| crystal | space group | system | measured | theory | remark | result |
|---|---|---|---|---|---|---|
| AlSbI6 | C2/m | - | volume 43.04 Å³/atom (diffraction) | r2SCAN+rVV10 | - | volume 42.2 Å³/atom |
| YMgScS4 | Imma | T/K = 300 | - | r²SCAN | - | lattice thermal conductivity 8.4 W/(m K); isotopically pure lattice thermal conductivity 8.5 W/(m K); lattice thermal conductivity in 100 nm grains 4.3 W/(m K); lattice thermal diffusivity 5.2 mm²/s; isochoric heat capacity 1.62 MJ/(m³ K); heat capacity weighted anharmonic linewidth percent of frequency 1.1 |
| amorphous Sc0.4O0.6 | - | F replacing O (FO), mean across sites, Fermi energy at the valence band edge, with molecular F2 and molecular O2 as reference states | - | HSE | this method failed its lab check; a learned potential made the glass; the carrier often lies away from the defect | formation energy (charge 0) 1.11 eV; formation energy (charge -1) 6.00 eV |
| Gd5Ru2O12 | C2/m | - | - | Boltzmann equation in r2SCAN | - | share of the lattice thermal conductivity that is tunnelling between modes at 300 K by the Boltzmann equation in r2SCAN 3.98 %; mean width of the phonons, as a share of their frequency, at 300 K by the Boltzmann equation in r2SCAN 1.29 % |
| CoIn8 | P-62m | - | - | DFT-LDA | - | computed band gap 0.00 eV |
| In3Ga3AlAs7 | R3m | lattice parameters set to In3Ga3AlSb7 values | - | SevenNet-l3i5 (machine-learned potential) | - | lowest optical phonon at the zone centre (negative if imaginary) 26.60 cm⁻¹ |
| VAu3Al | P-1 | - | - | r²SCAN | - | sizes of spin moments (with spin-orbit coupling, V) 2.04 μB |
| ordered Sn0.5Ge0.5Te | R3m | interstitial H atom (H_i), growth conditions most conducive to defect formation | - | r2SCAN+rVV10 with HSE06 band edges | - | formation energy with Fermi level at valence band top (charge +1) 1.42 eV; formation energy with Fermi level at valence band top (charge 0) 0.91 eV; formation energy with Fermi level at valence band top (charge -1) 0.91 eV |
| Gd3AlVS7 | P63 | - | - | r²SCAN | without LO-TO splitting | highest zone-center phonon 480 cm-1 |
| Co4Fe2AlGa | Pmmn | 2 + 2 superlattice | - | GGA-PBEsol | - | magnetic moment 1.24 μB/atom |
| BaCo3V2O8(OH)2 | R-3m | - | - | r2SCAN+U | - | computed band gap 2.82 eV |
| Na2AgSb | Cmcm | - | - | r2SCAN+rVV10 | without LO-TO splitting | highest zone-center phonon 211 cm-1 |